La2NaPaS6 in R3 was studied in r2SCAN+rVV10, where its E_hull equals 79 meV/atom, its E_coh equals 5.57 eV/atom, its mass density equals 4.44 g/cc and its formation enthalpy with spin-orbit coupling equals -2.085 eV/atom.
Within r2SCAN, C5MgSc8 in C2/m is found to have an incompressibility of 90 GPa.
Within r2SCAN+rVV10, C18H26N4NiO4 in P-1 is found to have a calculated direct gap Eg^dir of 3.12 eV.
AuPtZn2 in P4/mmm was studied in r2SCAN, where its electronic density of states N(EF) with SO coupling equals 0.30 per eV per atom.
AgAsCl6Na in C2 was studied in PBEsol, where its G_Hill equals 5.78 GPa, its VRH-averaged elastic modulus E equals 15.46 GPa, its Hill-averaged Poisson ratio equals 0.337, its longitudinal acoustic velocity (polycrystalline average) equals 2.772 km s⁻¹, its polycrystalline transverse sound velocity equals 1.374 km s⁻¹ and its Debye temperature from elastic constants equals 156.6 K.
AlAu4Mg2Sn in R-3m was studied in r2SCAN, where its shear elastic modulus equals 14.2 GPa, its elastic modulus equals 40.5 GPa, its Poisson ratio equals 0.43, its mass density equals 11.3 g/cc, its B equals 90.0 GPa and its universal anisotropic index equals 10.
Within r2SCAN shifted to the HSE06 gap, Ag2F8PuSr in Pmmm is found to have a refractive index na at 589 nm of 1.67, a real part of the refractive index for E ∥ b at 589 nm of 1.73 and a c-axis refractive index at 589 nm of 1.71.
Hf3InN in Pm-3m was studied in r2SCAN, where its atomic volume equals 17.6 Å³ per atom.
In experiments on KNbO3 (P4mm), the volume is 12.98 Å³/atom (diffraction). Within r2SCAN+D3, KNbO3 in Pm-3m is found to have an atomic volume of 12.7 Å³ per atom.
BeTe4Zn3 in P-43m was studied in r2SCAN, where its calculated direct gap Eg^dir equals 2.31 eV.
Within PBEsol, Pt4S3Se in I-42m (remark: doubtful) is found to have a mh* (harmonic average over directions) of 0.382 m₀.
Within r2SCAN, CeO6Te2 in P2_1/c is found to have a Te 5p electron count per atom (filled states) of 1.9, a barycentre of the filled part of the Te 5p band referenced to the valence band edge Ev of -3.92 eV, an O 2p electron count per atom (filled states) of 4.9 and a barycentre of the filled part of the O 2p band referenced to the valence band edge Ev of -2.31 eV.
Within r2SCAN, a neutral Se vacancy in BaO5Se2 in P2_1/c (4e (0.19, 0.61, 0.74), Se-rich environment) is found to have an E_form of 3.46 eV.
Within r2SCAN+U, Sr3Cr(BO3)3 in R-3 is found to have a fully spin-polarised energy range at the top of the valence band of 0.64 eV and a conduction band edge splitting ΔEc between spin channels of 0.90 eV.
Within r2SCAN, Na3Y(CO3)3 in Ama2 is found to have a powder SHG coefficient of 0.75 pm/V, a maximum SHG coefficient d for parallel pump and harmonic polarizations of 1.26 pm/V and a Miller coefficient of 0.221 pm/V.
Within r2SCAN, Ga2Mg5Sr(100) surface in Immm (terminated by Ga2Mg5Sr over Ga2Mg5Sr) is found to have a work function of 3.46 eV.
Al4Nb2Zr in I4/mmm was studied in r2SCAN, where its reflectivity at 450 nm equals 52 %, its reflectivity at 550 nm equals 51 %, its reflectivity at 633 nm equals 49 % and its reflectivity at 650 nm equals 50 %.
Sr12P6O in R-3 was studied in r2SCAN+rVV10, where its electric field gradient Vzz at P equals -1.79 ×10²¹ V/m², its η of the EFG at P equals 0.90, its electric field gradient Vzz at O equals -1.09 ×10²¹ V/m², its η of the EFG at O equals 0.00, its magnitude of CQ(O) equals 0.673 MHz and its highest O NQR frequency equals 0.202 MHz.
Within PBEsol, CsHO in Cmc21 (-3% biaxial strain in the (001) plane) is found to have a lowest Γ-point phonon frequency excluding acoustic modes (imaginary reported as negative) of 64.04 cm^-1, a relative permittivity εr (electronic contribution, averaged over directions) of 3.167 and a direction-averaged n(0) of 1.780.
Within r2SCAN, BaO4PdSr in I4mm is found to have a ħω_p (intraband, unscreened) of 1.69 eV, a smallest eigenvalue of the unscreened plasma frequency tensor of 0.18 eV, a lowest bulk plasmon energy of 2.07 eV, a width of the transparent window on the high-energy side of the plasmon of 0.00 eV, an opaque-surface solar absorptance α_sol of 70 % and a visible transmittance T_vis at a film thickness of 10 nm of 78 %.
Within r2SCAN+rVV10, Br2Cl4K2Ru in Fmmm is found to have an energy offset ΔE to the next same-spin valence band of 0.52 eV.
Within PBEsol+SOC, AlCu2Ti in P4/mmm is found to have a calculated band gap of 0.00 eV.
NNb in I4_1md was studied in r2SCAN, where its largest longitudinal piezoelectric stress constant equals 1.67 C m⁻², its max. longitudinal piezo coefficient d equals 3.2 pC/N, its maximum shear piezoelectric charge constant equals 3.4 pC/N, its absolute value of the hydrostatic piezoelectric modulus dh equals 0.6 pC/N, its largest longitudinal piezoelectric voltage constant equals 16.2 mV m/N and its max. thickness-mode k² equals 2.2 %.
Within MACE-MPA-0 (machine-learned potential), InO4Rb2Tl in P2/m (biaxially strained by +1% in the (010) plane) is found to have a strain energy per atom of 1.213 meV/atom and an average in-plane stress (σxx + σyy)/2 (tensile > 0) of 1.139 GPa.
Fe2MoO9Sr3 in C2/m was studied in r2SCAN+U shifted to the HSE06 gap, where its calculated optical absorption onset relative to Eg equals 0.49 eV, its photon energy hν at the 10 per micron onset of direct absorption equals 3.42 eV, its linear absorption coefficient (direct transitions, 589 nm) equals 0.00 per μm and its ideal solar conversion efficiency of a 0.5 micron thick PV cell without phonon-assisted absorption equals 8.3 %.
Within r2SCAN, AgF5K4 in I4/m is found to have an E_hull of 19 meV/atom, an E_coh of 3.63 eV/atom and a mass density of 3.34 g/cc.
Mg2Si(10-10) surface in P-62m (film thickness 12.2 Å) was studied in HSE06, where its DOS within ~0.2 eV of EF equals 0.182 states/eV per atom.
B2MnTa2 in P4/mbm was studied in r2SCAN, where its formation energy equals -0.70 eV/atom.
GeSbSe in Pnna (carriers: electrons) was studied in HSE06 with spin-orbit coupling where it matters, over all directions, where its me* equals 0.35 m₀.
When BaTiO3 (phase not stated) is measured, the band gap is 3.41 eV (polycrystal, thermal gap extrapolated to 0 K from high-temperature redox enthalpies, high-temperature equilibrium conductivity). Within HSE06, hexagonal BaTiO3 in P63/mmc is found to have a calculated band gap of 3.32 eV.
GaIn3Pd4Sr2 in P-4m2 was studied in r2SCAN, where its L* equals 87, its colour parameter a* equals -3, its CIE b* equals 15 and its metric chroma C*ab equals 15.
Ag2S2SnTe2Zn in Fmm2 was studied in r2SCAN + SOC (remark: The undoped crystal's own electrons and holes change the coefficient by 10 μV/K or more up to 10²⁰ per cm³ at 300 K, up to 10²⁰ at 600 K and up to 10²⁰ at 900 K, and the second set's often at heavier doping and lower temperature too. Those values hang on the overlap, and on giving electrons and holes the same relaxation time. r2SCAN can close a real gap. HSE06 gives these bands a gap of 0.24 eV), where its intrinsic Seebeck coefficient at 300 K equals 15 μV K⁻¹, its intrinsic Seebeck coefficient at 600 K equals 10 μV K⁻¹ and its intrinsic Seebeck coefficient at 900 K equals 8 μV K⁻¹.